Reported measurements

composition	unit-cell volume (experimental) [Å³]
Ni2P (hexagonal, P-62m, 9 atoms per cell)	100.9
C12H14BiBr5N2 (P21/c, 68 atoms per cell, 293 K, diffraction)	968.9
BaNa2 (P63/mmc, 12 atoms per cell, diffraction)	568
Ni (fcc, Fm-3m, 4 atoms per cell)	43.5
CaCuP (P63/mmc, Z = 2, powder XRD)	111.2
Co (P63/mmc, 2 atoms per cell, 293 K)	22.15
Yb2S3 (θ, Mn2O3 type, Ia-3, Z = 16)	1929
HoCr6Ge6 (P6/mmm, 13 atoms per cell, diffraction)	189.7